Calculated properties

[r2SCAN shifted to the HSE06 gap] Na2Ba2B10O17(OH)2 [C2, monoclinic]: refractive index at 589 nm at 32° to the c axis = 1.62, refractive index at 589 nm for light polarized along b = 1.62, RI at 589 nm (vibration direction 28° from a) = 1.65
[LDA] La2PbCl2 [P-3m1, trigonal], neutral Cl self-interstitial, pure-element reservoirs, 30-atom supercell (remark: doubtful: it includes the strain energy of another functional's geometry): energy of formation = -2.54 eV
[r²SCAN] MnRhTiSe4 [Cm, monoclinic]: elastic modulus c46 = -1.9 GPa
[r²SCAN] Ag2MgSiS4 [I-4, tetragonal]: mean Ag Bader volume = 22.1 Å^3, mean Mg Bader volume = 6.3 Å^3, mean Si Bader volume = 5.8 Å^3, mean S Bader volume = 29.2 Å^3
[r²SCAN] Sc2Al2Ge2C [I4/mmm, tetragonal]: resistivity–mean free path product along the worst axis = 54.4 ×10⁻¹⁶ Ω m²
[r²SCAN] Ta3W3Ru2 [Immm, orthorhombic]: D(E) averaged from about 0.2 eV below to about 0.2 eV above EF = 0.965 states/eV per atom
[r2SCAN+rVV10] LaCd (110)/InGaO3 (11-20) (remark: this method failed a lab check: work of separation): interface separation energy = 2.50 J/m²
[rVV10] C24H16F4I2N2 [P-1], -1.2% uniaxial strain along [010] (remark: doubtful: the cells may differ in a second way, such as a distortion that only some of them made, so their differences needn't come from the stated change): conduction-band effective mass = 4.10 m0
[GGA-PBEsol] In3Ga5Sb5As3 [Pmm2, orthorhombic], +1% (100) biaxial strain: elastic strain energy = 1.819 meV atom⁻¹, ⟨σ∥⟩ (tension positive) = 1.014 GPa
[r²SCAN] Pd2Zn6Al [C2/m]: spectral width of the hyperbolic regime = 0.00 eV, ⟨ε2^inter⟩ (800–2500 nm) = 39
[r²SCAN] KH3F4 [R-3c, rhombohedral]: bulk modulus = 22 GPa
[r2SCAN+rVV10] Janus SnSeS [P3m1]: energy separation between the two highest valence bands = 0.00 eV
[r²SCAN] TiP-type HfAs, (10-10) facet: surface energy σ = 1.20 J/m²
[HSE06] BaSnF6 [R-3m]: computed smallest direct gap = 7.605 eV
[r²SCAN] Zr4Co7Ge6 [Im-3m, cubic], substitutional Sn impurity at the Ge site, site fraction 1/12: lattice parameter a = 7.864 angstrom, ⟨dNN⟩ (dopant site, 5-fold coordination) = 2.555 angstrom, relative change in mean atomic volume = 1.474 %
[B3PW91] MgAl2GeO6 [P-3m1, trigonal]: energy at which optical absorption first reaches 10 per micrometre = 6.549 eV, reflectance (589 nm) = 6.822 %, RI at 589 nm = 1.706, extinction coefficient κ (λ = 589 nm) = 0.028, RI at 193 nm = 1.957, extinction coefficient κ (λ = 193 nm) = 0.112
[GGA-PBEsol] Re2GaC [R3m]: lowest ω_opt(Γ) (< 0 if imaginary) = -40.19 cm^-1
[r²SCAN] Ca2LaTaO6 [Pc, monoclinic]: ω_max = 758 cm^-1, frequency of the uppermost LO branch as q → 0 = 755 cm^-1, arithmetic mean of the phonon frequencies = 314 cm^-1, TD derived from the average phonon frequency = 602 K, widest gap in the phonon density of states = 69 cm^-1, ZPE = 58.4 meV atom⁻¹
[r²SCAN] La2RuIrP2O2 [P-4m2, tetragonal]: electric field gradient Vzz at P = -3.43 ×10²¹ V/m², EFG asymmetry parameter η at the P site = 0.72
[GGA-PBEsol] C15 GdFe2 [Fd-3m]: net spin moment = 1.38 μ_B/atom [measured: net moment 1.31 μB/atom (at 5 K, by SQUID magnetometry, on a polycrystal)]
[r²SCAN] La3InSn3 [C2/m, monoclinic]: PDOS(EF) of lanthanum 5d orbitals per eV per atom of La = 1.07, PDOS(EF) of lanthanum 4f orbitals per eV per atom of La = 0.087, PDOS(EF) of indium 5s orbitals per eV per atom of In = 0.047, PDOS(EF) of indium 5p orbitals per eV per atom of In = 0.21, PDOS(EF) of tin 5s orbitals per eV per atom of Sn = 0.022, PDOS(EF) of tin 5p orbitals per eV per atom of Sn = 0.34
[r2SCAN+rVV10] C26H10N4 [P-1, triclinic], under 2 GPa: computed smallest direct gap = 0.546 eV
[r2SCAN+rVV10] Fm-3m NaF(100) on Fm-3m Li2S(110): interface separation energy = 0.302 J/m², shortest interatomic distance across the interface = 1.93 angstrom, dipole-induced potential shift at the interface = -1.80 eV
[r²SCAN] Ta6Fe7 [R3m, rhombohedral]: net spin moment = 0.18 μ_B/atom